LaAl2Si2 in P-3m1, +3% biaxial strain in the (0001) plane by r2SCAN+rVV10 => volume 22.4 Å³/atom
H3S2 in P1, triclinic, at 1.5 GPa by PBEsol+D3 => volume 11.7 Å³/atom
Ti3MoCuNi in I4/mmm, +1% biaxial strain in the (110) plane by CHGNet 0.3.0 (machine-learned potential) => volume 14.7 Å³/atom
InBi in P2_1/m, monoclinic, SL with (m, n) = (2, 2) by PBEsol => volume 29.2 Å³/atom [measured: InBi (P4/nmm): volume = 29.88 Å³/atom (diffraction)]
NbB2 in P-3m1, trigonal by PBEsol => volume 9.8 Å³/atom
BaGa in R-3m, rhombohedral, -3% uniaxial deformation along [11-20] by PBEsol => volume 36.6 Å³/atom
Cu2TlAlOSe3 in P1, triclinic by SevenNet-0 (machine-learned potential) => volume 20.9 Å³/atom
Mn2GaSe4 in Fd-3m, cubic by r2SCAN => volume 22.2 Å³/atom
La3CoAl3Si2 in P-62m by HSE06 => volume 21.4 Å³/atom
TlGaCl6 in R-3, rhombohedral by PET-MAD-S 1.6 (machine-learned potential) => volume 23.5 Å³/atom
NaCaCdInBr6 in R3, rhombohedral by r2SCAN => volume 32.1 Å³/atom
CsKVBr6 in Cm, monoclinic by r2SCAN+U+rVV10 => volume 31.3 Å³/atom
Ca2NiVO6 in P21/m by r2SCAN+U => volume 10.6 Å³/atom
Cs2FeCuH6 in P-3m1, trigonal by r2SCAN => volume 15.8 Å³/atom
LaLiCdAs2 in P3m1 by PBEsol => volume 23.2 Å³/atom
Li4AlRhO6 in C2 by r2SCAN => volume 8.5 Å³/atom